First-principles data

compound, symmetry, case, theory, remark, result, measured
Nb2Si, I4/mcm, -, PBEsol+DMFT at 600 K with a fixed double counting, -, "magnetic ions' share of the states at the poorer edge of the gap by DMFT, taken as 0 if there is no gap or a wide band sets it 0.00 %", -
Bi3P, "R3m, No. 160", -, r²SCAN+rVV10, -, states at Fermi level with spin-orbit coupling 0.11 per eV per atom, -
MnSb2Se4, C2/m, -, r²SCAN+rVV10, -, electron mass within layers 0.30 m_e; electron density of states mass 0.69 m_e; effective density of conduction states at 300 K 1.4e+19 per cm³; distance to the next conduction band of its spin 0.00 eV; hole mass 0.98 m_e; hole mass within layers 0.70 m_e, -
SrSiO3 (strontium metasilicate), "Pna21, No. 33", -, r2SCAN, -, mean electron mass 0.51 m_e, -
Sr2(SeO4)F2, C2/c, at 600 K, r2SCAN, -, frequency below which heat is carried in 100 nm grains (50%) 63 cm-1; frequency below which heat is carried in 100 nm grains (90%) 345 cm-1, -
Sr3Pd4Al4, "Immm, No. 71", -, r2SCAN, -, states at the Fermi level per eV per atom of its element (Sr 4d) 0.30; states at the Fermi level per eV per atom of its element (Pd 4d) 0.13; states at the Fermi level per eV per atom of its element (Al 3p) 0.52, -
LiZrRhPb, "F-43m, No. 216", -, PBEsol, -, shear modulus (Hill average) 58.86 GPa; Young's modulus (Hill average) 152.9 GPa; elastic constant C11 178.7 GPa; elastic constant C12 101.2 GPa; elastic constant C44 77.85 GPa, -
NaLaUS4, "Imma, No. 74", -, r²SCAN+rVV10 shifted to the HSE06 gap, -, computed onset above band gap 0.00 eV; onset of direct absorption at 10 per μm 2.44 eV; direct absorption at 589 nm 0.00 per μm; efficiency of an ideal solar cell 0.5 μm thick by direct absorption 15.1 %, -
Ca2Tc3O8, "C2/m, No. 12", -, r2SCAN, -, field gradient Vzz (Ca) -3.58 ×10²¹ V/m²; field gradient's asymmetry (Ca) 0.55; quadrupole coupling size (Ca) 3.53 MHz; highest NQR line (Ca) 0.732 MHz, -
TmAgSe2, P212121, interstitial Se, r²SCAN with HSE06 band edges, -, zero phonon line (hole capture at charge -2) 1.11 eV; relaxation energy (hole capture at charge -2) 0.64 eV; mean phonon energy (hole capture at charge -2) 11 meV; lower bound on the Huang Rhys factor (hole capture at charge -2) 59.4; classical barrier to nonradiative capture (hole capture at charge -2) 0.09 eV; emission peak if radiative (hole capture at charge -2) 0.47 eV, -
Li2GeSiS4, Pmn21, -, r2SCAN, -, field gradient Vzz (Li) -0.07 ×10²¹ V/m²; field gradient's asymmetry (Li) 0.88; quadrupole coupling size (Li) 0.068 MHz; highest NQR line (Li) 0.038 MHz; field gradient Vzz (Ge) -9.41 ×10²¹ V/m²; field gradient's asymmetry (Ge) 0.65, -
scheelite-type SrZnF4, -, at 300 kelvin, r2SCAN, -, median free path (heat carriers) 6.3 nm; median speed (heat carriers) 2.2 km/s; median lifetime (heat carriers) 2.7 ps, -
HfAu, "Pmma, No. 51", -, LDA, -, computed band gap 0.00 eV, -
Ga4Cr5Se12, "P2/m, No. 10", -, r²SCAN+rVV10, -, exfoliation energy 17.6 meV/Å², -
Sr3LaPd4, P4/mmm, -, r2SCAN, -, mean Bader charge (Sr) 1.30 e; mean Bader charge (La) 1.41 e; mean Bader charge (Pd) -1.33 e, -
SrNbVO6, "P3, No. 143", hole carriers, HSE06 + SOC, -, Seebeck coefficient at 300 K (doping 1e+18 per cm³) 790 μV/K; Seebeck coefficient at 300 K (doping 1e+19 per cm³) 592 μV/K; Seebeck coefficient at 300 K (doping 1e+20 per cm³) 395 μV/K; Seebeck coefficient at 300 K (doping 1e+21 per cm³) 205 μV/K, -
Na2Cu2B12O21, C2/c, -, r2SCAN, -, energy above hull 4 meV/atom; cohesive energy 6.27 eV/atom; density 2.72 g/cm³, -
TaNb3Ir4, Pmma, -, r2SCAN, -, field gradient Vzz (Ta) -7.46 ×10²¹ V/m²; quadrupole coupling size (Ta) 572 MHz; highest NQR line (Ta) 112 MHz, -
Nb2RhS6, "C2/m, No. 12", -, r²SCAN+rVV10, -, unscreened plasma energy of free electrons 2.38 eV; least unscreened plasma energy over polarisations 0.37 eV; lowest plasmon 8.34 eV; sunlight absorbed by an opaque piece 64 %; daylight through a 10 nm film 41 %; width of hyperbolic range 0.22 eV, -
TaMnFeSn, F-43m, at 600 K, r2SCAN, -, frequency below which heat is carried in 100 nm grains (50%) 78 cm-1; frequency below which heat is carried in 100 nm grains (90%) 135 cm-1, -
Ta2Zr2VN5, "P-6m2, No. 187", -, SCAN, doubtful: it includes the strain energy of another functional's geometry, energy of formation -1.34 eV/atom, -
Mg2ScSn, "P4/mmm, No. 123", -, r²SCAN+SOC, -, volume 21.7 Å³/atom, -
Sr2CdCl6, "P21/c, No. 14", -, r²SCAN+rVV10, -, computed band gap 4.96 eV, -
(0001)-oriented BaCu2Ga surface, "R-3m, No. 166", "top layer half a plane of Ba, then Cu", r2SCAN, -, work function 1.99 eV, -
CdThBr6, "R-3, No. 148", -, r²SCAN+rVV10, -, computed least direct gap 3.55 eV; computed band gap with spin-orbit coupling 3.44 eV, -
MgZnSe2, Pmc21, V on Mg's site, r²SCAN+rVV10 with HSE06 band edges, -, transition level above valence band (+1/0) 1.72 eV; transition level below conduction band (+1/0) 1.28 eV, -
Co, Pm-3n, -, LDA, -, volume 10.3 Å³/atom, Co (Fm-3m): volume 11.13 Å³/atom (diffraction)
AlWO4, "Cmmm, No. 65", -, r²SCAN+U, -, bulk modulus 249 GPa, -
RbTl2PaF8, "I-4m2, No. 119", -, r2SCAN, -, distance to the next valence band 0.00 eV, -
NaLiY2Cl8, "Cmmm, No. 65", -, r²SCAN+rVV10, -, computed least direct gap 4.34 eV, -
Ti3Os, "Immm, No. 71", -, the RPA on formation and cohesion (on r²SCAN's orbitals), -, cohesive energy by the RPA 5.97 eV per atom, -
C11H8BrNO3, P-1, -, r²SCAN+rVV10, -, "electrons per atom (filled shells, N 2p) 3.5; band centre from the valence band top (filled shells, N 2p) -3.10 eV; electrons per atom (filled shells, Br 4p) 5.1; band centre from the valence band top (filled shells, Br 4p) -1.64 eV", -